* Ba$_2$CaMn$_2$Bi$_2$O$_2$ (I4/mmm), u: 4.0, double counting: following, kelvin: 600: PBEsol+DMFT at 600 K with U = 4 eV proportion of states on the magnetic ions at the poorer edge of the DMFT band gap, defined as 0 if the gap is absent or set by a broad band 14 %
* kotulskite (PdTe): r²SCAN average volume per atom 21.7 Å³ per atom [lab value: volume = 21.17 Å³/atom (diffraction)]